First-principles data

Ag3TaO4 in C2/c by r2SCAN -> electron effective mass at 3° from [101] 0.96 m₀, electron effective mass at 7° from [10−1] 1.9 m₀, electron effective mass along b 2.0 m₀
Sr9Rh2Ag4 in P-1 by r2SCAN -> crystallographic density Dx 4.76 g cm⁻³, energy above the convex hull of competing phases 5 meV per atom, cohesion energy 2.81 eV/atom, DOS at EF 0.49 per eV per atom
MgRh2SnO6 in R3 by r2SCAN -> powder d_eff 15.2 pm/V, largest nonlinear optical coefficient d with fundamental and second harmonic polarised in the same direction 28.6 pm/V, Miller's ratio 0.050 pm/V
LiCa3OsO6 in R-3c by SCAN -> V/N 12 Å^3/atom [lab value: volume = 12.17 Å³/atom (290 K, diffraction)]